{"compound": "fcc lanthanum (La)", "method": "PBE", "isobaric heat capacity Cp at T = 300 K [J/(mol K)]": 26.09, "S_298.15 [J/(mol K)]": 58.45, "experiment": "La (III): standard entropy = 13.7 cal/(mol K) (298 K); La (phase not stated): heat capacity = 27.1 J/(mol K) (298 K, column labelled Cv in source)"}
{"compound": "rock-salt PbSe", "space_group": "Fm-3m", "system": "at 8 GPa", "method": "PBE", "isobaric heat capacity Cp at T = 300 K [J/(mol K)]": 49.40, "S_298.15 [J/(mol K)]": 92.66, "experiment": "PbSe (Fm-3m) at ambient pressure: heat capacity = 50.2 J/(mol K) (298.15 K, evaluated compilation), standard entropy = 102.5 J/(mol K) (298.15 K, evaluated compilation)"}